DFT results

| Compound | Symmetry | System | Method | Remark | Result | measured |
|---|---|---|---|---|---|---|
| 1T-SnSe2 | P-3m1 | start: r²SCAN | GW (G₀W₀@r2SCAN) | - | calculated band gap 1.47 eV | band gap 1.0 eV (n-type) |
| PtSiS | Pbca | - | r2SCAN+rVV10 | - | net magnetic moment μ 0.00 μB per atom | - |
| MgMnGa2 | P4/mmm | - | DFT-r2SCAN | metallic, and in good metals electrons carry most of the heat | bulk-to-shear modulus ratio 1.88; compressional wave velocity 4.68 km s⁻¹; shear-wave speed cs 2.61 km s⁻¹; mean sound velocity vm 2.91 km s⁻¹; Debye temperature θD 342 K; minimum lattice thermal conductivity 0.86 W/m-K | - |
| CaIrAl6 | P4/mmm | - | DFT-r2SCAN | - | mean Bader basin volume V_Bader of Ca 14.9 Å³; mean Bader basin volume V_Bader of Ir 39.8 Å³ | - |
| Y3C2Bi | P6_3/mmc | - | DFT-r2SCAN | - | Im ε_inter at ħω = 0.5 eV 10; Im ε_inter at ħω = 0.75 eV 15; Im ε_inter at ħω = 1 eV 8.3; Im ε_inter at ħω = 1.25 eV 5.8; Im ε_inter at ħω = 1.5 eV 5.8; Im ε_inter at ħω = 2 eV 9.1 | - |
| Rb2AuBi | Cmcm | - | r2SCAN+rVV10 | - | Bi 6p orbital occupancy per atom 4.3; occupied Bi 6p band centre relative to the VBM -1.26 eV | - |
| amorphous Ge42P8Se31Te19 | - | - | r2SCAN+rVV10 | a learned potential made the glass | average BEC of Ge 2.20 e; average BEC of P -0.89 e; average BEC of Se -1.96 e; average BEC of Te -1.38 e | - |
| Pt2AuZn6 | C2/m | - | DFT-r2SCAN | - | σ_abs/V for a small spherical nanoparticle in water at λ = 400–700 nm 19 μm²/μm³; σ_abs/V for a small spherical nanoparticle in water at λ = 700–1350 nm 3.6 μm²/μm³ | - |
| TiV5(PO4)6 | P1 | - | r2SCAN+U | - | O 2p orbital occupancy per atom 5.0; occupied O 2p band centre relative to the VBM -4.98 eV | - |
| Y3NbO7 | Cmcm | - | DFT-HSE06 | doubtful | conduction-band effective mass 1.66 m0 | - |
| ordered LaNiIn0.5Al0.5 | Cm | - | DFT-r2SCAN | - | σ_abs/V for a small spherical nanoparticle in water at λ = 400–700 nm 15 μm²/μm³; σ_abs/V for a small spherical nanoparticle in water at λ = 700–1350 nm 5.2 μm²/μm³ | - |
| Sr2SiS4 | P21/m | - | GW (G₀W₀@r2SCAN) | - | calculated band gap 4.88 eV | optical gap 4.35 eV (roughly, the onset of absorption, at an unstated temperature, by diffuse reflectance, on a powder) |
| CsV(PO4)2 | C2/m | - | DFT-r2SCAN | - | conduction-band effective mass 1.80 m0 | - |
| YTe2 | P4/nmm | - | DFT (LDA) | doubtful | DOS within ~0.4 eV of EF 0.179 states/eV per atom | - |
| CrZr3S6 | R-3 | - | DFT-r2SCAN | - | formation enthalpy -1.66 eV/atom | - |
| PtPdCoNi | Imma | - | DFT-PBEsol | - | mean atomic volume 12.8 Å³ per atom | - |
| YCl3 | C2/m | at 300 K | r2SCAN+rVV10 | - | median vg (heat carriers, highest-κ direction) 1.4 km s⁻¹; median relaxation time of heat-carrying phonons along the highest-κ direction 5.1 ps | - |
| Y2MgZn6 | P-3m1 | - | DFT-r2SCAN | - | CIELAB lightness L* 80; redness (a*) 6; b* 4; C*ab 7 | - |
| Ca2Rh3PdGa4 | P-4m2 | - | DFT-r2SCAN | - | reflectance at 450 nm 55 %; reflectance at 550 nm 61 %; reflectance at 633 nm 64 %; reflectance at 650 nm 65 % | - |
| C10H13ClN4O3 | P-1 | - | r2SCAN+rVV10 | - | conduction-band effective mass 5.10 m0 | - |
| Ni4Al | I4/m | - | DFT-r2SCAN | - | σ_abs/V for a small spherical nanoparticle in water at λ = 400–700 nm 18 μm²/μm³; σ_abs/V for a small spherical nanoparticle in water at λ = 700–1350 nm 3.9 μm²/μm³ | - |
| NaSbS3 | Cmc2_1 | - | rVV10 | - | minimum optical phonon frequency ω_min at the Γ point (imaginary modes negative) 10.08 cm^-1 | - |
| Ru4NiAu | P4/mmm | - | DFT-r2SCAN | - | DOS within ~0.2 eV of EF 1.036 states/eV per atom; spin polarisation of the electronic states near the Fermi level -9.78 %; largest atomic spin magnetic moment 0.636 μ_B | - |
| TiTa2Rh9 | P4/mmm | - | DFT-r2SCAN | - | Im ε_inter at ħω = 3 eV 42; Im ε_inter at ħω = 5 eV 8.8 | - |
| MoMnSe4 | C2/m | - | r2SCAN+rVV10 | doubtful: it includes the strain energy of another functional's geometry | formation enthalpy -0.51 eV/atom | - |
| KBaSeI | P4/mmm | - | PET-OMAD-S (machine-learned potential) | without LO-TO splitting | maximum zone-center phonon frequency (no LO-TO splitting) 148 cm^-1 | - |
| TaCo2B2 | I4/mmm | - | AM05 | - | DOS within ~0.2 eV of EF 0.602 states/eV per atom | - |
| La6MgGe2S14 | P3 | - | DFT-r2SCAN | - | Vzz at the Mg nucleus 0.22 ×10²¹ V/m²; magnesium electric field gradient (EFG) asymmetry parameter 0.00; Mg quadrupolar coupling constant CQ (absolute value) 1.04 MHz; Mg NQR frequency ν_NQR (highest line) 0.311 MHz | - |
| Ca2NCl | R-3m | CB electrons | r2SCAN with spin–orbit coupling | - | thermopower at 300 K for a doping level of 1e+18 cm⁻³ -538 μV/K; thermopower at 300 K for a doping level of 1e+19 cm⁻³ -342 μV/K; thermopower at 300 K for a doping level of 1e+20 cm⁻³ -158 μV/K; thermopower at 300 K for a doping level of 1e+21 cm⁻³ -43 μV/K | - |
| Ag2BiSbSe4 | P2/m | - | DFT-HSE06 | - | minimum optical phonon frequency ω_min at the Γ point (imaginary modes negative) -42.82 cm^-1 | - |
| Y8P3OS4 | R-3m | - | DFT-r2SCAN | - | S 3p orbital occupancy per atom 4.7; centre of gravity of the occupied S 3p states with respect to the Fermi energy -5.26 eV | - |
| Nb6InSb | Pm-3 | - | DFT-r2SCAN | - | stiffness matrix element C11 276 GPa; stiffness matrix element C44 31.8 GPa | - |